Computed values

B4AsP3 (space group I-42m)
functional: HSE06
HSE06 bulk modulus: 167 GPa
modulus of rigidity from HSE06: 165 GPa
modulus of elasticity (HSE06): 373 GPa

copper(III) oxide (Cu2O3) (space group R-3c)
functional: HSE06
HSE06 bulk modulus: 212 GPa
modulus of rigidity from HSE06: 113 GPa
modulus of elasticity (HSE06): 287 GPa

Cd3S2Se (space group Fdd2)
functional: HSE06
HSE06 bulk modulus: 56 GPa
modulus of rigidity from HSE06: 18 GPa
modulus of elasticity (HSE06): 49 GPa

AuBa2O4Sc (space group P4/mmm)
functional: HSE06
HSE06 bulk modulus: 95 GPa
modulus of rigidity from HSE06: 37 GPa
modulus of elasticity (HSE06): 98 GPa

cubic boron arsenide (space group F-43m)
functional: HSE06
HSE06 bulk modulus: 146 GPa
modulus of rigidity from HSE06: 139 GPa
modulus of elasticity (HSE06): 317 GPa
measured: bulk modulus = 148 GPa (zinc blende), shear modulus = 128 GPa (cubic), Young's modulus = 388 GPa (cubic, single crystal)